Co2In3Ni2 (R3m, #160) by PBEsol+DMFT => electronic heat capacity coefficient 82.25 mJ/(mol K²)
NbSn2 (I4/mcm, #140) by PBEsol+DMFT => electronic heat capacity coefficient 5.148 mJ/(mol K²)
ZrWCoSi2 (I-4m2, #119), (001)-plane biaxial strain: -1.5% by PBEsol+DMFT => electronic heat capacity coefficient 24.135 mJ/(mol K²)
Co4Ni5 (I4/mmm, #139), (001) surface plane, 3.5 Å thick film by PBEsol+DMFT => electronic heat capacity coefficient 416.34 mJ/(mol K²)
HfRhP (P-62m, #189) by PBEsol+DMFT => electronic heat capacity coefficient 2.628 mJ/(mol K²)
CoAl4 (R-3m) by PBEsol+DMFT => electronic heat capacity coefficient 13.020 mJ/(mol K²)
TiMn2Fe5 (I4/mmm, #139), at 10 GPa by PBEsol+DMFT => electronic heat capacity coefficient 54.840 mJ/(mol K²)
Ni4Ag3 (I4/mmm) by PBEsol+DMFT => electronic heat capacity coefficient 85.19 mJ/(mol K²)
Hf4TiMo (Amm2, #38) by PBEsol+DMFT => electronic heat capacity coefficient 17.700 mJ/(mol K²)
La2CoRhSi6 (Amm2, #38) by PBEsol+DMFT => electronic heat capacity coefficient 8.17 mJ/(mol K²)
Pt4Au, thin film exposing the (101) face, roughly 10 Å in thickness, a {531} face of the cubic parent, outermost platinum substituted with palladium by PBEsol+DMFT => electronic heat capacity coefficient 16.900 mJ/(mol K²)
NiRhPdGa (F-43m), -2% biaxial strain in the (001) plane by PBEsol+DMFT => electronic heat capacity coefficient 33.532 mJ/(mol K²)
FeNi2S4 (C2/m, #12) by PBEsol+DMFT => electronic heat capacity coefficient 17.108 mJ/(mol K²)
Pd3Hg (I4/mmm, #139) by PBEsol+DMFT => electronic heat capacity coefficient 2.348 mJ/(mol K²)
MoRu2Co (P-6m2, #187), (11-20) surface plane, 6.7 Å thick film by PBEsol+DMFT => electronic heat capacity coefficient 45.64 mJ/(mol K²)
PdNi2InSb (P3m1, #156), (0001)-plane biaxial strain: +2% by PBEsol+DMFT => electronic heat capacity coefficient 8.390 mJ/(mol K²)
ScTiB4 (Immm, #71) by PBEsol+DMFT => electronic heat capacity coefficient 3.480 mJ/(mol K²)
FePdS2 (P-6m2, #187), -3% [0001] uniaxial strain by PBEsol+DMFT => electronic heat capacity coefficient 10.660 mJ/(mol K²)
TiTaMnNi (F-43m) by PBEsol+DMFT => electronic heat capacity coefficient 13.032 mJ/(mol K²)
Ti2Se (P63/mmc, #194), (0001)-plane biaxial strain: -3.6% by PBEsol+DMFT => electronic heat capacity coefficient 4.533 mJ/(mol K²)
ZrMoS2Te2 (P-6m2, #187) by PBEsol+DMFT => electronic heat capacity coefficient 7.236 mJ/(mol K²)
CaRuB (P4/nmm, #129) by PBEsol+DMFT => electronic heat capacity coefficient 4.905 mJ/(mol K²)
RuCoNi2 (R-3m, #166) by PBEsol+DMFT => electronic heat capacity coefficient 47.36 mJ/(mol K²)
MgNiIn (I4mm, #107), cell parameters taken from MgPtIn by PBEsol+DMFT => electronic heat capacity coefficient 3.771 mJ/(mol K²)
Rh3NiGa2 (P-3m1, #164), -1% [1-100] uniaxial strain by PBEsol+DMFT => electronic heat capacity coefficient 27.138 mJ/(mol K²)
TaCo (Cmcm, #63) by PBEsol+DMFT => electronic heat capacity coefficient 2.362 mJ/(mol K²)
ordered Sr0.5Ca0.5NbO3 (Pmn21, #31), +1.5% [010] uniaxial strain by PBEsol+DMFT => electronic heat capacity coefficient 6.180 mJ/(mol K²)
ScTi2B6 (P6/mmm, #191) by PBEsol+DMFT => electronic heat capacity coefficient 4.500 mJ/(mol K²)
Ba2CuO3 (Immm, #71), +0.5% [001] uniaxial strain by PBEsol+DMFT => electronic heat capacity coefficient 1.998 mJ/(mol K²)
Ru4IrRhSi2 (P-4m2, #115) by PBEsol+DMFT => electronic heat capacity coefficient 27.144 mJ/(mol K²)
NiAgCu2 (I4/mmm, #139), (100) surface plane, 9.3 Å thick film by PBEsol+DMFT => electronic heat capacity coefficient 12.152 mJ/(mol K²)
orthorhombic ruthenium diboride (RuB2) by PBEsol+DMFT => electronic heat capacity coefficient 1.458 mJ/(mol K²); vs measured: Sommerfeld coefficient = 1.65 mJ/(mol K²) (from 0.085 to 3 K, from the heat capacity, on a polycrystal)